Simulation summary

Compound  Symmetry  Case  experiment  Theory  Result
L10 CoNi  P4/mmm  started as P4/mmm  CoNi (alloy, Fm-3m): ordered moment = 1.8 μB (for Co, neutron diffuse scattering)  WC  density of states within about 0.2 eV of the Fermi level 1.082 states/eV per atom; mean Fermi velocity 3.282 10⁵ m/s; spin polarisation near the Fermi level -71.80 %; largest spin moment on one atom 1.692 μB
Sc₄RhCo₂Hg  R-3m  -1.2% biaxial strain in the (0001) plane  -  HSE06  density of states within about 0.2 eV of the Fermi level 0.399 states/eV per atom; spin polarisation near the Fermi level 1.95 %; largest spin moment on one atom 1.798 μB
Hf₂Ru  I4/mmm  on the lattice of Ti2Ru  -  SCAN  density of states within about 0.2 eV of the Fermi level 0.700 states/eV per atom; mean Fermi velocity 4.779 10⁵ m/s
ordered PbS₀.₅SeTe₀.₅  P3m1  -  -  SCAN+rVV10  density of states within about 0.2 eV of the Fermi level 0.156 states/eV per atom